compound, source, volume of the conventional unit cell [Å³]
"PbO (P4/nmm, Z = 2)", experimental, 79.17
"SrTiO3 (Pm-3m, 5 atoms per cell)", experimental, 59.55
"ScZn2 (P63/mmc, 12 atoms per cell, single crystal, single-crystal diffraction)", experimental, 202.4
"CdCr2Se4 (spinel, Fd-3m, Z = 8, 298 K)", experimental, 1242
"Ti2Ni (Fd-3m, 96 atoms per cell, X-ray and neutron powder diffraction)", experimental, 1450
"Cr2(CN2)3 (R-3c, hexagonal axes, 66 atoms per cell, 220 K, neutron powder diffraction)", experimental, 727.8
"BeO (hexagonal, P63mc, Z = 2)", experimental, 27.72
"MgNi3B2 (P6422, 18 atoms per cell, powder X-ray diffraction)", experimental, 181.2
"NiHg4 (bcc, Im-3m, 10 atoms per cell)", experimental, 217.7
"YbTl (Pm-3m, Z = 1, diffraction)", experimental, 56.01
"CaKFe4As4 (1144 type, tetragonal, P4/mmm, 10 atoms per cell)", experimental, 191.6
"V2AgP2O10 (P21/c, 60 atoms per cell, diffraction)", experimental, 723.6
"NiPtF6 (LiSbF6 type, R-3, hexagonal axes, Z = 3, powder)", experimental, 289.3
"C6H6 (Pbca, 48 atoms per cell, 150 K, X-ray diffraction)", experimental, 494.3
"TaB2 (hexagonal, P6/mmm, 3 atoms per cell)", experimental, 27.46
"NaNiIO6 (trigonal, P312, Z = 1, powder diffraction)", experimental, 109.8